Computed values

Task: estimate the r²SCAN+SOC result for electron transport in Ba2PdTiO6 (Fm-3m) (remark: The undoped crystal's own electrons and holes change the coefficient by 10 μV/K or more up to 10¹⁸ per cm³ at 600 K and up to 10¹⁹ at 900 K, and the second set's often at heavier doping and lower temperature too. Those values hang on the gap, and on giving electrons and holes the same relaxation time. r2SCAN usually makes a gap too narrow. HSE06 gives these bands a gap of 2.05 eV).
Answer: maximum PF/τ at 300 K 39 ×10¹⁰ W/(m K² s), maximum PF/τ at 600 K 68 ×10¹⁰ W/(m K² s) and maximum PF/τ at 900 K 94 ×10¹⁰ W/(m K² s)

Q: What does r²SCAN+rVV10 give for ordered KI0.25Br0.75 (Cmmm)?
A: The calculated direct band gap is 4.57 eV and the calculated E_g (with SOC) is 4.35 eV.

Q: What does r2SCAN meta-GGA give for RbAlF4 (Pmmn) (300 K)?
A: The cubic force at classical thermal amplitudes (% of harmonic) is 17, the Γ_4ph as a percentage of Γ_total for heat-carrying phonons is 17 and the wave-like tunneling share of κ_L in percent is 19.

Q: What does r²SCAN+rVV10 give for Ag2SbBr6 (Pnnm)?
A: The formation energy is -0.48 eV per atom.

Q: What does r²SCAN+rVV10 give for ordered Hf0.5Ti0.5S3 (Pm)?
A: The modulus of rigidity is 27.7 GPa, the E is 68.8 GPa, the lateral contraction ratio ν is 0.24, the mass density is 4.45 g/cc, the incompressibility K is 39.2 GPa and the A_U is 2.5.

Task: estimate the r2SCAN meta-GGA result for Cu2MnGeTe2S2 (Fmm2).
Answer: average Cu Bader charge 0.39 e, average Mn Bader charge 1.09 e, average Ge Bader charge 0.85 e, average Te Bader charge -0.44 e and average S Bader charge -0.92 e

Q: What does r2SCAN meta-GGA give for LaRuPO (P4/nmm)?
A: The absorption cross section per unit volume of a small sphere in water from 400 to 700 nm is 15 μm²/μm³ and the absorption cross section per unit volume of a small sphere in water from 700 to 1350 nm is 2.5 μm²/μm³.

Q: What does HSE06 hybrid DFT give for the (010) surface of Ba2Cu(OH)6 (P21/c) (ending in H over half a plane of O4H2 and BaH, from the bulk band edges)?
A: The E_vac − E_CBM is 0.92 eV.

Q: What does r²SCAN+rVV10 with HSE06 band edges give for a H interstitial defect (H_i) in ordered Mg0.25Cd0.75Te (Amm2) (in the growth environment that most promotes this defect)?
A: The defect formation energy ΔH_D,q (q = +1, E_F = E_V) is 1.09 eV, the defect formation energy ΔH_D,q (q = 0, E_F = E_V) is 2.76 eV and the defect formation energy ΔH_D,q (q = -1, E_F = E_V) is 3.09 eV.

Task: estimate the r2SCAN meta-GGA result for DyNi3Al9(10-14) surface (R32) (without spin polarization).
Answer: WF 4.00 eV

Q: What does r2SCAN meta-GGA give for LaTiRh (P4/nmm)?
A: The mean Bader atomic volume of lanthanum is 25.3 Å³, the mean Bader atomic volume of titanium is 11.7 Å³ and the mean Bader atomic volume of rhodium is 29.4 Å³.

Q: What does r²SCAN+rVV10 give for boussingaultite ((NH4)2Mg(SO4)2·6H2O)?
A: The minimum hydrogen–oxygen bond distance d_min is 0.98 Å, the minimum nitrogen–hydrogen bond distance d_min is 1.03 Å, the minimum sulfur–oxygen bond distance d_min is 1.48 Å and the minimum magnesium–oxygen bond distance d_min is 2.04 Å.

Q: What does r²SCAN+rVV10 give for GeSCl2 (Pnna)?
A: The bulk/shear modulus ratio is 1.35, the v_l is 2.34 km s⁻¹, the shear wave velocity is 1.43 km s⁻¹, the average sound velocity is 1.58 km s⁻¹, the θ_Debye is 157 K and the minimum lattice thermal conductivity is 0.32 W/m-K.

Task: estimate the mBJ result for anosovite-type Ta3N5 (under uniaxial strain of -3% in the [100] direction).
Answer: calculated energy band gap 2.35 eV

Q: What does GGA-PBE give for LiGaO2 (Pna21)?
A: The a-axis lattice constant is 5.460 Å, the cell length b is 6.433 Å and the unit cell dimension c is 5.084 Å.
In experiments on it, a = 5.395, b = 6.367, c = 5.005 Å (diffraction, on the paper's own axes).

Q: What does r2SCAN meta-GGA give for BaGa3Cd (I4mm)?
A: The minimum optical phonon frequency ω_min at the Γ point (imaginary modes negative) is 47.99 1/cm.